Calculations on spinel VMn2O4 with r2SCAN meta-GGA yield a calculated bandgap energy of 0.00 eV.
With r2SCAN meta-GGA, we obtain for tetragonal Pd2BaSb2 (I4/mmm, #139) a width of the spectral range with hyperbolic behavior of 0.00 eV, a CIE 1976 a,b chroma of 9, a CIE 1976 lightness (L*) of 76, an a* of -5, a b* (yellowness/blueness) of 8 and a lowest principal plasma energy of 4.48 eV.
With r²SCAN+rVV10, we obtain for orthorhombic NbTlS3 (Pnma, #62) a DOS effective mass of electrons m_de of 1.60 m0, a smallest principal value of the conduction-band effective mass tensor of 0.40 m0, an electron effective mass in the heaviest direction of 2.47 m0, an energy separation to the next conduction band at the CBM of 0.19 eV, a valence-band DOS effective mass of 1.79 m0 and a hole effective mass in the lightest direction of 1.11 m0.
With PBE+D4, we obtain for a sheet of Ga2In4TeSe5 an ionization energy of 5.44 eV.
With PBEsol, Reuss's bound at 300 K, we obtain for orthorhombic RhMg2B6 (Cmmm, #65) a PBEsol Reuss bulk modulus K_R at 300 K of 180.1 GPa.
With r2SCAN meta-GGA, we obtain for orthorhombic InAc2Se4I (Pbam, #55) a density ρ of 7.00 g/cm3, a ΔE vs. competing phases of 80 meV per atom and a cohesive energy of 4.29 eV/atom.
With r2SCAN meta-GGA, we obtain for tetragonal Ni2HfSi3 (I4/mmm, #139) a shear modulus of 103.1 GPa and an E-modulus of 259 GPa.
With r2SCAN meta-GGA, we obtain for Be3N2 (Ia-3) a density ρ of 2.74 g/cm3, a ΔE vs. competing phases of -1212 meV per atom and a cohesive energy of 5.41 eV/atom. Experimentally, it has a density of 2.71 g/cm³ (printed as specific gravity).
Calculations on tetragonal LaLiS2 (I-4m2, #119) with HSE06 hybrid DFT yield a volume per atom of 22.0 Å^3/atom.
With r2SCAN meta-GGA, we obtain for anatase (titanium dioxide) a calculated smallest valence-to-conduction band separation at the same k-point of 2.87 eV. In the lab, TiO2 (I41/amd) shows a smallest direct gap of 3.98 eV (anatase, experiment quoted from earlier work).
Calculations on rhombohedral Ba2PCl (R-3m, #166) with r2SCAN meta-GGA yield a total magnetic moment per atom of 0.00 μ_B/atom.
With r²SCANh, we obtain for CaTiN2 (Pmmn) a calculated smallest valence-to-conduction band separation at the same k-point of 1.79 eV, a density ρ of 3.62 g/cm3 and a ΔE vs. competing phases of -99 meV per atom.
Calculations on trigonal Ni3Mg2CaH9 (P-3m1, #164) with MACE-MPA-0 (machine-learned potential) yield a compression modulus of 94 GPa.
Calculations on SO3 (P21/c) with r²SCAN, of the electrons alone yield a birefringence magnitude of 0.116 and a refractive index n of 1.558.
Calculations on monoclinic Ti5Rb2O8N2 (Cm, #8) with HSE06 hybrid DFT yield a calculated smallest valence-to-conduction band separation at the same k-point of 3.44 eV.
Calculations on NaAl3Ti2O9 (P-3) with the learned potential PET-MAD, at its own relaxed structure and not DFT's yield a MLIP-relaxed volume of 9.85 Å^3/atom, a ML-potential energy of formation for structures optimised with the same potential of -3.163 eV/atom and a MLIP energy above competing phases (MLIP-relaxed structures) of 47 meV per atom.
With an optimally tuned hybrid (PBE-based), we obtain for rhombohedral Pb2LiRbTe3 (R3m, #160) a tuned short-range exact-exchange admixture of 34.3 % and a mean-square spread of the Wannier orbital chosen for optimal tuning of 4.45 Å².
With r2SCAN meta-GGA, we obtain for tetragonal Zn2Ru2Th (I4/mmm, #139) a total magnetic moment per atom of 0.00 μ_B/atom.
Calculations on hexagonal RuZr2N (P63/mmc, #194) with PET-MAD-S 1.6 (machine-learned potential) yield a heat of formation of -1.08 eV/atom.
With DFT (PBE), we obtain for HfCo3B2 (P6/mmm) (no spin) a density ρ of 10.17 g/cm3, a cohesive energy of 6.24 eV/atom and a total DOS at the Fermi energy of 0.43 per eV per atom.
Calculations on tetragonal lanthanum oxyfluoride (P4/nmm, #129) with HSE06 hybrid DFT yield a calculated smallest valence-to-conduction band separation at the same k-point of 6.41 eV.
Calculations on orthorhombic AgH4BO4 (Pba2, #32) with r²SCAN+rVV10 yield a total magnetic moment per atom of 0.00 μ_B/atom.
Calculations on a sheet of FeI2 (P-3m1) (1 layer) with rVV10 yield a density of states N(E) averaged over approximately E_F ± 0.2 eV of 1.139 states/eV per atom, a spin polarization near E_F of -97.62 % and a largest on-site spin moment of 3.383 μB.
Calculations on Pb4TeSe3 (Pm-3m) with DFT (PBEsol) yield a Voigt–Reuss–Hill shear modulus of 28.31 GPa, an E_VRH of 71.65 GPa, a frequency of the highest optical mode at Γ in the computed cell of 105.0 cm⁻¹, an enthalpy of mixing ΔH_mix from the Fm-3m end members PbSe and PbTe of 26.55 meV per atom, a ν (Hill average) of 0.266 and a longitudinal wave velocity of the polycrystalline aggregate of 3.265 km/s.